DFT (LDA) predicts that rock-salt ZrN in Fm-3m (compare: structure) has a DFT-LDA atomic volume of 11.58 Å³ per atom and an E_f (LDA) of -2.143 eV/atom. When it is measured, the volume is 11.99 Å³/atom (diffraction) and the formation enthalpy is -87 kcal/mol (298 K).